r²SCAN+rVV10 predicts that Bi3MnSe6 in P21/m has an average Bader volume per Bi atom of 24.7 Å³, an average Bader volume per Mn atom of 11.8 Å³ and an average Bader volume per Se atom of 31.2 Å³.
AM05 predicts that In2SbGaAlAs5 in Cm has a theoretical energy band gap of 0.26 eV.
r2SCAN gives a carbon atom occupying an oxygen site in a-Sc0.4O0.6 (mean over sites) (remark: the same calculation in HSE06 failed its lab check; a learned potential made the glass) a double donor level (+2/+1) above Ev of 2.21 eV, a donor level (+1/0) above Ev of 2.54 eV, an acceptor level (0/-1) above Ev of 2.65 eV, a double acceptor level (-1/-2) above Ev of 2.51 eV, a transition level (+2/0) above Ev of 2.37 eV and a transition level (+1/-1) above Ev of 2.59 eV.
HSE06 gives BaGeS3 in P21/c a theoretical energy band gap of 3.46 eV.
MACE-MPA-0 (machine-learned potential) predicts that Mg2Sn4Te2SSe3 in Cm has an arithmetic mean of the Voigt and Reuss shear moduli of 15.14 GPa, a polycrystalline Young's modulus (Hill) of 39.94 GPa, a Hill-averaged Poisson ratio of 0.319, a polycrystalline longitudinal sound velocity of 3.264 km/s, a speed of sound (shear waves, polycrystal) of 1.681 km/s and an elastic Debye temperature θD of 186.7 K.
r2SCAN predicts that the (100) surface of CaMg2Pt in Pnma (ending in Ca over Pt) has a shift of the outer Ca atoms toward the vacuum, relative to the slab midplane of -0.13 Å.
r2SCAN predicts that BiAm3Sn4O14 (bismuth americium tin oxide) in R-3m has an average volume per atom of 13.5 Å3/atom.
r²SCAN+D3(BJ)-ATM predicts that NbVO5 (niobium vanadium oxide) in Ama2 (+3.6% biaxial strain in the (001) plane) has an average volume per atom of 20.1 Å3/atom.
r2SCAN predicts that Nb2GaN (niobium gallium nitride) in P6_3/mmc has an ε2 at 3 eV excluding the intraband (Drude) term of 17 and an ε2 at 5 eV excluding the intraband (Drude) term of 10.
r2SCAN predicts that Na3Sn2ClF6 in R-3c has a theoretical energy band gap of 3.66 eV. Experiment gives Na3Sn2ClF6 (R-3c) a band gap of 3.88 eV (UV-vis-NIR diffuse reflectance).
r2SCAN predicts that the Sr-In-Ga compound Sr3In3Ga in C2/m has a heat of formation of -0.56 eV per atom.
HSE06 predicts that PdNiGe in P4/nmm (-1% uniaxial strain along [001]) has an average DOS within approximately ±0.2 eV of the Fermi level of 0.130 states/eV per atom, an E_strained − E_unstrained of 0.919 meV/atom and a uniaxial stress (tension positive) of -2.258 GPa.
strained cells' levels (r²SCAN, without spin-orbit coupling) predicts that Mg3CdSb8 in C222 (temperature: 600, bands: hse06, carriers: holes, doping: 19) has a DP constant for holes of 1.5 eV.
r²SCAN+rVV10 gives Cs2PaOBr5 in I4mm a Pa–O nearest-neighbor distance of 1.83 Å, a Pa–Br nearest-neighbor distance of 2.78 Å and a Cs–Br nearest-neighbor distance of 3.81 Å.
r²SCAN+rVV10 gives Fr2CuBrCl3 in I4mm a magnetic moment per atom of 0.14 μB/atom.
HSE06 predicts that neutral oxygen in an interstitial position in SrBeAsH in P4/nmm (32-atom cell) has a theoretical max. energy gap near EF of 1.723 eV and a theoretical HOMO-LUMO gap of 1.723 eV.